| Formula | Space group | System | measured | Theory | Remark | Result |
|---|---|---|---|---|---|---|
| CdHg3Te4 | Amm2 | - | - | r²SCANh | - | energy of mixing from CdTe and HgTe in the P42/mnm structure 2.306 meV/atom |
| Ca2CoRuSn4 | Amm2 | +1% equibiaxial strain in (001) | - | DFT (r2SCAN) | - | volume 22.0 Å³ per atom |
| C3H12Ga2N2Se7 | P21 | - | - | r²SCAN+rVV10 shifted to the HSE06 gap | - | calculated onset above band gap 0.15 eV; onset of direct absorption at 10 per μm 3.36 eV; direct absorption at 589 nm 0.00 per μm; efficiency of an ideal solar cell 0.5 μm thick by direct absorption 8.8 % |
| Au5Ta | P4/mmm | face: (0 0 1) | - | r²SCAN, with faces that a learned potential relaxed and DFT didn't | - | formation energy of a 5 nm particle, from slabs that a learned potential relaxed and DFT didn't 0.194 eV per atom |
| AlIn5Mg4 | P4/mmm | - | - | DFT (r2SCAN) | - | states at the Fermi level 0.38 per eV per atom |
| LuWO4 | P2/c | - | - | a search for hops corrected in HSE06 (with a learned potential, which alone relaxed some or all structures) | - | migration barrier for interstitial Cu along the easiest path, by HSE06 0.648 eV |
| palladium(II) sulfate | C2/c | - | - | DFT (r2SCAN) | - | hole mass (at 9° from c) 2.7 m_e; hole mass (along b) 6.7 m_e; hole mass (at 9° from the normal to the bc plane) 14 m_e |
| chalcopyrite magnesium silicon diphosphide | - | - | - | hybrid DFT (HSE06) | - | onset of strong absorption (10 per μm) 3.553 eV; reflectance at 589 nm 23.89 %; refractive index at 589 nm 2.912; extinction coefficient at 589 nm 0.000; refractive index at 193 nm 2.301; extinction coefficient at 193 nm 2.645 |
| wurtzite cadmium(II) selenide | P63mc | -1% equibiaxial strain in (0001) | unstrained CdSe (P63mc): volume = 28.05 Å³/atom (diffraction) | Stillinger-Weber (force field) | - | volume 27.3 Å³ per atom |
| BeCu2GeS4 | I-4 | - | - | hybrid DFT (HSE06) | - | onset of strong absorption (10 per μm) 3.132 eV; reflectance at 589 nm 20.51 %; refractive index at 589 nm 2.656; extinction coefficient at 589 nm 0.000; refractive index at 193 nm 2.852; extinction coefficient at 193 nm 1.412 |
| marcasite-type RuTe2 | Pnnm | - | - | DFT (r2SCAN) | - | isochoric specific heat at 298 K 0.199 J/(g K) |
| Nb5Ta6Ti | Immm | - | - | DFT (r2SCAN) | - | elastic constant (C44) 48.5 GPa; elastic constant (C55) 45.5 GPa; elastic constant (C66) 55.6 GPa |
| rocksalt calcia | Fm-3m | lithium at the calcium position | - | r²SCAN with HSE06 band edges | further charges may be stable | emission width at 300 K (electron capture at charge 0) 0.58 eV |
| PrCoIrO6 | P312 | - | - | hybrid DFT (HSE06) | 4f moments left out | sizes of the largest moments within atomic spheres (Ir) 1.18 μB; sizes of the largest moments within atomic spheres (O) 0.18 μB |
| Mg3O5Zn2 | Immm | under an applied pressure of 2 GPa | - | hybrid DFT (HSE06) | - | calculated band gap 4.57 eV |
| Au5Sc4Ti | P4/mmm | - | - | DFT (r2SCAN) | - | wavelength (dip in reflectance) 490 nm; reflectance (dip in reflectance) 27 % |
| Ga2InPdSc4 | R-3m | - | - | DFT (r2SCAN) | - | quadrupole coupling size (In) 46.8 MHz; highest NQR line (In) 7.79 MHz; field gradient Vzz (Ga) 0.84 ×10²¹ V/m²; field gradient's asymmetry (Ga) 0.00; quadrupole coupling size (Ga) 3.46 MHz; highest NQR line (Ga) 1.73 MHz |
| Ti2Pd3NiGe3 | Amm2 | +3% biaxial strain in the (001) plane | - | LAK | - | density of states within about 0.2 eV of the Fermi level 0.874 states/eV per atom |
| Tb2CoGa8 | P4/mmm | (100) surface, ending in Tb2CoGa3 over 5 Ga | - | DFT (r2SCAN) | - | work function 3.61 eV |
| C3Ta4 | R3m | (10-17) surface plane | - | DFT (r2SCAN) | - | surface energy 2.59 J/m² |
| Hf4N6Y | Cmcm | - | - | DFT (r2SCAN) | - | density 10.79 g/cm³; energy above competing phases -57 meV/atom; cohesive energy 7.27 eV/atom; states at Fermi level 0.10 per eV per atom |
| CrF6Mg2 | P42/mnm | - | - | r²SCAN+U | - | other spins edge below the valence band top 4.92 eV; other spins edge above the conduction band bottom 1.09 eV |
| 1T-tin(IV) selenide | - | temperature: 300 | thermal conductivity = 0.9 W/(m K) (single crystal, along c, 300 K, laser flash) | r²SCAN+rVV10 | - | lattice thermal conductivity along c at 300 K by the Boltzmann equation in r2SCAN 1.51 W/(m K) |
| AsCdPPd5Y | P4mm | - | - | DFT (PBEsol) | - | formation energy -0.73 eV per atom |
| nickel disilicide/silicon (111) Schottky junction, with Al segregated at the interface | - | - | - | r²SCAN with HSE06 band edges | this method failed its lab check | electron barrier 0.69 eV; hole barrier 0.43 eV |
| K2Na4O15Sr12 | P-3m1 | - | - | r²SCAN+rVV10 | - | formation energy -2.54 eV per atom |
| Mn3O2Sb2Sr2 | I4/mmm | at T = 300 K | - | DFT (r2SCAN) | metallic, and in good metals electrons carry most of the heat; the lattice part leaves out scattering by electrons, so may be too high | lattice thermal conductivity (a) 3.7 W/(m K); lattice thermal conductivity (b) 3.7 W/(m K); lattice thermal conductivity (c) 1.9 W/(m K) |
| AsS2SeSn4 | P2/m | - | - | r²SCAN+rVV10 | - | field gradient Vzz (As) 2.41 ×10²¹ V/m²; field gradient's asymmetry (As) 0.13; quadrupole coupling size (As) 18.1 MHz; highest NQR line (As) 9.08 MHz; field gradient Vzz (Se) 1.74 ×10²¹ V/m²; field gradient's asymmetry (Se) 0.63 |
| CuCdGaS3 | Cm | - | - | DFT (r2SCAN) | doubtful | hole mass (harmonic mean over directions) 0.395 m_e |
| N2Tm3 | P-3m1 | - | - | r²SCAN+rVV10 | - | formation energy -1.74 eV per atom |
| BCaNPd | P4/nmm | - | - | DFT (r2SCAN) | - | mean Bader charge (Ca) 1.52 e; mean Bader charge (Pd) -0.39 e; mean Bader charge (B) 1.00 e; mean Bader charge (N) -2.13 e |
| Ba2CuRh | R3m | - | - | r²SCAN+rVV10 | - | resistivity times mean free path along worst axis 65.8 ×10⁻¹⁶ Ω m² |